Values from experiment

| composition | conventional cell volume, experimental |
|---|---|
| Pr(MnGe)2 (I4/mmm, 10 atoms per cell) | 185.6 Å³, or 18.56 Å³ per atom |
| CaCl2(H2O)6 (P321, Z = 1, neutron diffraction) | 212.4 Å³, or 10.12 Å³ per atom |